Computed values

PBEsol+SOC run on Na2MnSnBr6 (R3, No. 146) finished: maximum atom-resolved spin moment = 4.398 μB, maximum absolute local orbital moment = 0.013 μB
hybrid DFT (HSE06) run on Ni2GeO4 (Fd-3m, No. 227), P = 5 GPa finished: maximum atom-resolved spin moment = 1.706 μB, 50th-percentile optical transition energy = 11.61 eV; vs measured: Ni2GeO4 (spinel, Fd-3m) at ambient pressure: ordered moment = 2.2 μB (for Ni, neutron diffraction)
HISS run on MoSn2Se6 (C2/m) finished: maximum atom-resolved spin moment = 1.849 μB
optB86b-vdW run on MnPd5Bi (P4/mmm, No. 123), all spins aligned parallel finished: maximum atom-resolved spin moment = 3.893 μB
hybrid DFT (HSE06) run on Mo3Fe (Pm-3n, No. 223) finished: maximum atom-resolved spin moment = 3.172 μB, Voigt-Reuss-Hill Poisson ratio ν_VRH = 0.315, longitudinal acoustic velocity (polycrystalline average) = 6.278 km s⁻¹, aggregate shear-wave velocity VS = 3.260 km s⁻¹, Debye temperature from elastic constants = 442.6 K
optB86b-vdW+U run on orthorhombic CuGeO3, -0.5% (001) biaxial strain (remark: not the ground state) finished: maximum atom-resolved spin moment = 0.759 μB
DFT (r2SCAN) run on Ca4IrO6 (R-3c, No. 167) finished: maximum atom-resolved spin moment = 0.508 μB; vs measured: ordered moment = 0.42 μB (for Ir, taking the moments' arrangement from a calculation, at 4 K, by neutron diffraction, on a powder)
HSEsol run on Y7RuI12 (R-3, No. 148) finished: maximum atom-resolved spin moment = 0.078 μB